crystal, space group, system, method, remark, calculated electronic band gap [eV], lab value
Ag3TeSe, R32, -, hybrid DFT (HSE06), -, 0.00, -
Ba4 S1 Te3, Pm-3m, -, hybrid DFT (HSE06), -, 2.45, -
AuAsSe, P21/m, -, hybrid DFT (HSE06), -, 0.00, -
Ba3 Ir1 O5, Immm, -, DFT (r2SCAN), -, 0.00, -
(110) Mg2 Sr1 Y1 surface, P4/mmm, 13.9 Å thick film, DFT (r2SCAN), -, 0.00, -
Mg2TeSe, P3m1, -, hybrid DFT (HSE06), -, 2.67, -
As2 B5 In3 N6, Pmm2, -, vdW-DF-cx, -, 0.00, -
Na2ScBO4, I-4, -, hybrid DFT (HSE06), -, 5.67, -
Tb(SO4)F·H2O, P21/c, -, hybrid DFT (HSE06), 4f levels left out, 8.06, -
Ge1 Sc2 Se1, Pmmn, -, hybrid DFT (HSE06), -, 0.00, -
C12H12N2Te2, P-1, -, r2SCANh, doubtful: the cell may not be fully relaxed, 2.11, -
C8H7SbSe2, P21, -, r2SCAN+rVV10, -, 0.34, -
LiZnVO4 (lithium zinc vanadate), Imma, -, hybrid DFT (HSE06), -, 4.26, -
SrWO4 (strontium tungstate), I41/amd, -, LAK, -, 4.91, -
TiSiO4 (titanium orthosilicate), I-4m2, -, DFT (PBEsol), -, 4.09, -
monoclinic zirconium oxide, -, strained +4.5% in shear between [100] and [010], DFT (r2SCAN), -, 4.13, unstrained ZrO2 (P21/c): band gap 5.5 eV
B2 Ba1 Be2 Ca1 F2 O6, P-3c1, -, hybrid DFT (HSE06), -, 7.87, -
Au1 Cu1 K2 Se2, C2/m, +0.75% (010) biaxial strain, hybrid DFT (HSE06), -, 2.35, -
Br2 Pa1 Se1, P21/m, -, hybrid DFT (HSE06), -, 2.50, -
Ag1 Cl6 Fr1 K1 La1, F-43m, -, TM, -, 3.31, -
O2 Sb2 Se1, Pnnm, -, hybrid DFT (HSE06), -, 0.97, -
Na2CuAg3Cl6, C2, -1.2% biaxial strain in the (100) plane, hybrid DFT (HSE06), -, 2.73, -
4H-aluminum nitride, P63mc, -, hybrid DFT (HSE06), -, 5.31, "AlN (4H, P63mc): band gap 5.9 eV (film, 298 K, approximate value, epitaxial layer on 4H-SiC, reflectance spectra)"
Br2 I1 Sc1, C2/m, -, hybrid DFT (HSE06), -, 3.50, -